First-principles data

r2SCAN+U predicts that Fr<sub>3</sub>VOF<sub>5</sub> (space group I4mm, No. 107) has an absolute local spin moment on V including SOC of 0.75 μ_B and a total spin mag. moment incl. SO coupling of 1.00 μB per formula unit.
In the lab, GaSe (P63mc) shows a band gap of 3.5 eV (film, 1 layer, 77 K, scanning tunnelling spectroscopy). GW (G₀W₀@PBEsol) gives delta-GaSe (+1% uniaxial deformation along [11-20]) a computed bandgap energy of 1.73 eV.
r2SCAN+rVV10 gives NaLiCdTe<sub>2</sub> (space group P3m1, No. 156) an electric field gradient V<sub>zz</sub> at Na of 0.09 ×10²¹ V/m², an electric field gradient asymmetry η at the sodium nucleus of 0.00, a magnitude of e²qQ/h at the Na site of 0.225 MHz, a frequency of the uppermost Na NQR line of 0.113 MHz, an electric field gradient V<sub>zz</sub> at Li of 0.081 ×10²¹ V/m² and an electric field gradient asymmetry η at the lithium nucleus of 0.00.
r2SCAN with HSE06 band edges gives a vanadium interstitial in sulvanite Cu<sub>3</sub>VS<sub>4</sub> (space group P-43m, No. 215) (at the defect's most favorable μ limit) a formation energy E<sub>f</sub> of the defect with charge 0 for a Fermi level at the top of the valence band of 2.82 eV.
r2SCAN+U predicts that CuCrO<sub>2</sub> (space group P6<sub>3</sub>/mmc, No. 194) has an electric field gradient V<sub>zz</sub> at Cu of -7.98 ×10²¹ V/m², an electric field gradient asymmetry η at the copper nucleus of 0.00, a magnitude of e²qQ/h at the Cu site of 42.4 MHz, a frequency of the uppermost Cu NQR line of 21.2 MHz, an electric field gradient V<sub>zz</sub> at Cr of 1.43 ×10²¹ V/m² and an electric field gradient asymmetry η at the chromium nucleus of 0.16.
r2SCAN gives Cs2MnH6 (space group P63mc, No. 186) an effective density of states at the valence band edge at 300 K of 1e+21 per cm³, an energy separation to the next valence band of the same spin of 0.00 eV and a depth of the opposite-spin valence-band top below the VBM of 0.09 eV.
r2SCAN gives La<sub>11</sub>Au<sub>4</sub>Al<sub>9</sub> (space group Cmmm, No. 65) a DOS at E<sub>F</sub> of 0.56 per eV per atom.
EAM (force field) predicts that Co3Pd4Ni (space group P-6m2) has a bulk modulus K of 175 GPa.